First-principles data

CaAgSbO4 (I-4) by B1WC → V/N 19.3 Å³/atom
Mg3CoAl3Si2 (P-62m) by DFT (r2SCAN) → V/N 16.3 Å³/atom
As2 In1 Na1 Sr1 (C2/m) by r2SCAN+rVV10 → V/N 28.8 Å³/atom
Al2 Cs2 P2 S1 (C2/m), -2% biaxial strain in the (001) plane by HSE12s+SOC → V/N 27.2 Å³/atom
SrBrF5 (P21/m) by PBE0 → V/N 19.6 Å³/atom
Al2O3 (alumina) (P2/c) by DFT (r2SCAN) → V/N 9.2 Å³/atom [expt.: Al2O3 (R-3c): volume = 8.50 Å³/atom (diffraction)]
C18H4Cl4P4S4 (P-1) by MACE-MPA-0+D3(BJ) (machine-learned potential) → V/N 15.5 Å³/atom
ordered Mg0.4Zn0.6S0.2Se0.8 (R3m), +1.6% biaxial strain in the (10-10) plane by PBE0 → V/N 24.1 Å³/atom